According to PBEsol, harmonic, at constant volume, PtCa (space group No. 221) has a harmonic lattice specific heat at 298 K computed with the PBEsol functional of 47.8 J/(mol K).
At the GGA-PBEsol level, InAl3As4 (space group P-43m) shows a frequency of the lowest Γ-point optical mode (negative values denote imaginary frequencies) of 66.28 cm⁻¹, a mean linear thermal expansivity at 300 K of 4.252 10⁻⁶/K, a mean Gruneisen parameter ⟨γ⟩ (300 K) of 0.558, a molar heat capacity at constant pressure and 300 K of 180.80 J/(mol K) and an entropy at 298.15 K of 243.84 J/(mol K).
At the a learned potential, quasi-harmonic to first order, at constant pressure, on a structure that the potential relaxed and DFT didn't level, Cu₂Sc (space group No. 74) shows a heat capacity at constant pressure at 300 K by a learned potential of 72.3 J/(mol K).
According to GGA-PBEsol, SrGe₂ (space group No. 164) has a frequency of the lowest Γ-point optical mode (negative values denote imaginary frequencies) of 120.4 cm⁻¹, a molar heat capacity at constant pressure and 300 K of 73.08 J/(mol K) and an entropy at 298.15 K of 115.98 J/(mol K).
According to PET-OMAD, quasi-harmonic to first order, at constant pressure (on a structure that the potential relaxed and DFT didn't), Zr₄Hf₄N (space group No. 164) has a heat capacity at constant pressure at 300 K by a learned potential of 211.5 J/(mol K).
According to GGA-PBEsol, Ga₃InAs₄ (space group No. 115) has a frequency of the lowest Γ-point optical mode (negative values denote imaginary frequencies) of 50.18 cm⁻¹, a mean linear thermal expansivity at 300 K of 6.045 10⁻⁶/K, a mean Gruneisen parameter ⟨γ⟩ (300 K) of 0.732, a molar heat capacity at constant pressure and 300 K of 188.08 J/(mol K) and an entropy at 298.15 K of 277.28 J/(mol K).
At the PET-OMAD-S (machine-learned potential) level, Rh₃ScB (space group No. 221) shows a frequency of the lowest Γ-point optical mode (negative values denote imaginary frequencies) of 133.7 cm⁻¹, a mean linear thermal expansivity at 300 K of 8.557 10⁻⁶/K, a mean Gruneisen parameter ⟨γ⟩ (300 K) of 1.958, a molar heat capacity at constant pressure and 300 K of 108.30 J/(mol K) and an entropy at 298.15 K of 140.05 J/(mol K).
At the PBEsol, harmonic, at constant volume level, Nd2InGe2 (space group P4/mbm) shows a harmonic lattice specific heat at 298 K computed with the PBEsol functional of 121.0 J/(mol K).
According to GGA-PBEsol, Zn₅Y (space group No. 191) has an entropy at 298.15 K of 224.16 J/(mol K).
As measured, ZrO2 (baddeleyite, P21/c) at ambient pressure has a standard entropy of 50.3 J/(mol K) (298 K). As measured, ZrO2 (monoclinic, P21/c) at ambient pressure has a linear thermal expansion coefficient of 8 10⁻⁶/K (298 to 1353 K). As measured, ZrO2 (α, P21/c) at ambient pressure has a heat capacity of 56.15 J/(mol K) (298.15 K). At the PET-OMAD-S (machine-learned potential) level, monoclinic ZrO₂ (space group No. 14) (at 12 GPa) shows a frequency of the lowest Γ-point optical mode (negative values denote imaginary frequencies) of 183.4 cm⁻¹, a mean linear thermal expansivity at 300 K of 2.840 10⁻⁶/K, a mean Gruneisen parameter ⟨γ⟩ (300 K) of 0.453, a molar heat capacity at constant pressure and 300 K of 54.69 J/(mol K) and an entropy at 298.15 K of 46.83 J/(mol K).
At the GGA-PBEsol level, SiGeO₄ (space group No. 109) shows a mean linear thermal expansivity at 300 K of 5.183 10⁻⁶/K, a mean Gruneisen parameter ⟨γ⟩ (300 K) of 1.276, a molar heat capacity at constant pressure and 300 K of 95.58 J/(mol K) and an entropy at 298.15 K of 67.32 J/(mol K).
At the PET-OMAD-S (machine-learned potential) level, InNaSe₂ (space group No. 166) shows a frequency of the lowest Γ-point optical mode (negative values denote imaginary frequencies) of 92.90 cm⁻¹, a mean linear thermal expansivity at 300 K of 19.01 10⁻⁶/K, an α_⊥c(300 K) of 18.74 10⁻⁶/K, a CTE ∥ c at 300 K of 19.54 10⁻⁶/K, a mean Gruneisen parameter ⟨γ⟩ (300 K) of 1.334 and a molar heat capacity at constant pressure and 300 K of 98.88 J/(mol K).
Experiment gives Pb (Fm-3m) a linear thermal expansion coefficient of 29.3 10⁻⁶/K (fcc, 293 K), a Grüneisen parameter of 2.65 (298 K, from compiled expansion), a heat capacity of 26.9 J/(mol K) (fcc, 293 K) and a standard entropy of 64.81 J/(mol K) (cubic, 298 K). At the PET-OMAD-S (machine-learned potential) level, face-centered cubic Pb shows a mean linear thermal expansivity at 300 K of 31.66 10⁻⁶/K, a mean Gruneisen parameter ⟨γ⟩ (300 K) of 2.692, a molar heat capacity at constant pressure and 300 K of 26.75 J/(mol K) and an entropy at 298.15 K of 65.16 J/(mol K).
According to PET-OMAD, quasi-harmonic to first order, at constant pressure (on a structure that the potential relaxed and DFT didn't), CaAgHg (space group P-62m) has a heat capacity at constant pressure at 300 K by a learned potential of 76.5 J/(mol K).
When InSb (F-43m) is measured, the linear thermal expansion coefficient is 5 10⁻⁶/K (293 K, provisional recommended value), the Grüneisen parameter is 0.5 (298 K), the heat capacity is 49.5 J/(mol K) (298.15 K) and the standard entropy is 86.2 J/(mol K) (298.15 K). According to PET-OMAD-S (machine-learned potential), zinc-blende InSb has a mean linear thermal expansivity at 300 K of 0.167 10⁻⁶/K, a mean Gruneisen parameter ⟨γ⟩ (300 K) of 0.020, a molar heat capacity at constant pressure and 300 K of 48.34 J/(mol K) and an entropy at 298.15 K of 87.72 J/(mol K).
At the PBEsol, quasi-harmonic to first order, at constant pressure level, TaZr₂CN₂ (space group No. 164) shows a C_p at 300 K (PBEsol) of 120.0 J/(mol K).
At the a learned potential, harmonic, on a structure that the potential relaxed and DFT didn't level, Li8Sb3 (space group Immm) shows a MLIP ratio of the top to the bottom of the first phonon gap (1 if gapless) of 1.31, a zero-point energy from a machine-learned potential of 42.6 meV/atom and a vibrational entropy at 298 K from a machine-learning potential of 309 J/(mol K).
According to PET-OMAD, harmonic, at constant volume, on a structure that the potential relaxed and DFT didn't, Ir3CuZn2Al2 (space group P4/mmm) (element: Cu) has a harmonic phonon heat capacity at 298 K calculated with a machine-learned potential of 184.0 J/(mol K).
According to GGA-PBE, rock-salt SrSe (space group No. 225) has a mean linear thermal expansivity at 300 K of 15.58 10⁻⁶/K, a mean Gruneisen parameter ⟨γ⟩ (300 K) of 1.498, a molar heat capacity at constant pressure and 300 K of 49.64 J/(mol K) and an entropy at 298.15 K of 83.36 J/(mol K).
As measured, CaO (Fm-3m) at ambient pressure has a linear thermal expansion coefficient of 13 10⁻⁶/K (ceramic, 293 to 1273 K), a Grüneisen parameter of 1.35 (300 K) and a heat capacity of 42.8 J/(mol K). As measured, CaO (lime, Fm-3m) at ambient pressure has a standard entropy of 38.1 J/(mol K) (298.15 K). At the PET-OMAD-S (machine-learned potential) level, rock-salt CaO (at 4 GPa) shows a mean linear thermal expansivity at 300 K of 10.33 10⁻⁶/K, a mean Gruneisen parameter ⟨γ⟩ (300 K) of 1.492, a molar heat capacity at constant pressure and 300 K of 42.34 J/(mol K) and an entropy at 298.15 K of 39.24 J/(mol K).
At the a learned potential, harmonic, on a structure that the potential relaxed and DFT didn't level, BePtSr (space group No. 198) shows a MLIP ratio of the top to the bottom of the first phonon gap (1 if gapless) of 1.11, a zero-point energy from a machine-learned potential of 36.0 meV/atom and a vibrational entropy at 298 K from a machine-learning potential of 110.1 J/(mol K).
As measured, FeO2H (Pnma) has a standard entropy of 14.7 cal/(mol K) (goethite, 298 K) and a heat capacity of 73.88 J/(mol K) (powder, 296 K, Debye-Einstein fit to the calorimetric data of Majzlan et al.). At the harmonic phonons (r²SCAN+U, with PBEsol+U's Born charges) level, α-FeO₂H shows an upper limit over lower limit of the lowest-frequency gap in the r2SCAN+U phonon spectrum (set to 1 without a gap) of 1.23, a zero-point vibrational energy (ZPVE) calculated with r2SCAN+U of 130.1 meV/atom, a r2SCAN+U vibrational entropy S_vib at 298 K of 53.2 J/(mol K) and a C_V at 298 K (harmonic, r²SCAN+U) of 62.0 J/(mol K).
In experiments on Na2S (Fm-3m), the heat capacity is 79.45 J/(mol K) (298 K) and the standard entropy is 23.5 cal/(mol K) (298 K). At the GGA-PBEsol level, antifluorite Na₂S (space group No. 225) shows a frequency of the lowest Γ-point optical mode (negative values denote imaginary frequencies) of 186.2 cm⁻¹, a mean linear thermal expansivity at 300 K of 25.64 10⁻⁶/K, a mean Gruneisen parameter ⟨γ⟩ (300 K) of 1.341, a molar heat capacity at constant pressure and 300 K of 72.69 J/(mol K) and an entropy at 298.15 K of 95.73 J/(mol K).
In the lab, BaS (Fm-3m) at ambient pressure shows a heat capacity of 49 J/(mol K) (298 K) and a refractive index of 2.16 (at 590 nm). In the lab, BaS (cubic, Fm-3m) at ambient pressure shows a linear thermal expansion coefficient of 12 10⁻⁶/K (298 to 1273 K) and a standard entropy of 78.2 J/(mol K) (298 K). In the lab, BaS (rock-salt, Fm-3m) at ambient pressure shows an electronic permittivity of 4.64. According to LDA, rock-salt BaS (at 1.5 GPa) has an average high-frequency dielectric constant of 5.248, a mean linear thermal expansivity at 300 K of 9.813 10⁻⁶/K, a mean Gruneisen parameter ⟨γ⟩ (300 K) of 1.294, a molar heat capacity at constant pressure and 300 K of 48.32 J/(mol K), an entropy at 298.15 K of 75.48 J/(mol K) and an isotropically averaged refractive index n(λ → ∞) of 2.291.
At the a learned potential, quasi-harmonic to first order, at constant pressure, on a structure that the potential relaxed and DFT didn't level, AlIrMg (space group No. 216) shows a heat capacity at constant pressure at 300 K by a learned potential of 68.7 J/(mol K).
Experimentally, GeO2 (P42/mnm) has a linear thermal expansion coefficient of 4.51 10⁻⁶/K (tetragonal, 300 K, directional average), a Grüneisen parameter of 1.166 (rutile, 293 K, thermal, from Hill average bulk modulus, ultrasonic pulse), a heat capacity of 50.166 J/(mol K) (tetragonal, 298 K) and a standard entropy of 39.71 J/(mol K) (tetragonal, 298 K). According to PET-OMAD-S (machine-learned potential), rutile GeO₂ (space group No. 136) has a mean linear thermal expansivity at 300 K of 5.531 10⁻⁶/K, a mean Gruneisen parameter ⟨γ⟩ (300 K) of 1.194, a molar heat capacity at constant pressure and 300 K of 52.50 J/(mol K) and an entropy at 298.15 K of 42.66 J/(mol K).
According to PBEsol, harmonic, Sn₃Mg₅Sr (space group No. 123) (element: Sr) has an ω_upper/ω_lower for the first phonon band gap (PBEsol, 1 if none) of 1, a phonon zero-point energy (ZPE) with the PBEsol functional of 25.7 meV/atom, a vibrational entropy at 298 K (PBEsol) of 353.7 J/(mol K), a PBEsol strontium phonon band center of 76 cm⁻¹, a PBEsol ⟨F⟩ of Sr of 31 N/m and a single-axis r.m.s. vibration amplitude of strontium at 0 K calculated with the PBEsol functional of 0.0523 Å.
When NaCl (Fm-3m) is measured, the linear thermal expansion coefficient is 40.4 10⁻⁶/K (293 K), the Grüneisen parameter is 1.6, the heat capacity is 50.5 J/(mol K) (298.15 K, evaluated compilation) and the standard entropy is 72.13 J/(mol K) (halite, 298 K). At the GGA-PBEsol level, rock-salt NaCl (space group No. 225) shows a mean linear thermal expansivity at 300 K of 36.38 10⁻⁶/K, a mean Gruneisen parameter ⟨γ⟩ (300 K) of 1.604, a molar heat capacity at constant pressure and 300 K of 50.28 J/(mol K) and an entropy at 298.15 K of 71.40 J/(mol K).
According to PBEsol, harmonic, LaB₂N₃ (space group No. 8) has an ω_upper/ω_lower for the first phonon band gap (PBEsol, 1 if none) of 1, a phonon zero-point energy (ZPE) with the PBEsol functional of 111.3 meV/atom and a vibrational entropy at 298 K (PBEsol) of 82.8 J/(mol K).
At the r²SCAN, harmonic level, Ba2SmTaO6 (space group R-3) shows an upper-to-lower edge frequency ratio of the lowest phonon band gap (r2SCAN, 1 if no gap) of 1.18, a ZPVE (r²SCAN) of 50.2 meV/atom and a vib. entropy (298 K, r2SCAN) of 276 J/(mol K).
At the PET-OMAD-S (machine-learned potential) level, β-SrSi2 (space group I41/amd) shows a frequency of the lowest Γ-point optical mode (negative values denote imaginary frequencies) of 119.7 cm⁻¹, a mean linear thermal expansivity at 300 K of 21.10 10⁻⁶/K, an α_⊥c(300 K) of 32.18 10⁻⁶/K, a CTE ∥ c at 300 K of -1.039 10⁻⁶/K, a mean Gruneisen parameter ⟨γ⟩ (300 K) of 1.960 and a molar heat capacity at constant pressure and 300 K of 70.86 J/(mol K).
As measured, NiAl (Pm-3m) has a linear thermal expansion coefficient of 13.5 10⁻⁶/K (polycrystal, 293 to 473 K, push-rod dilatometry), a heat capacity of 45.9 J/(mol K) (300 K) and a standard entropy of 12.93 cal/(mol K) (CsCl type, 298 K). According to GGA-PBEsol, B2 NiAl (space group Pm-3m) has a mean linear thermal expansivity at 300 K of 11.80 10⁻⁶/K, a mean Gruneisen parameter ⟨γ⟩ (300 K) of 1.932, a molar heat capacity at constant pressure and 300 K of 45.90 J/(mol K) and an entropy at 298.15 K of 51.44 J/(mol K).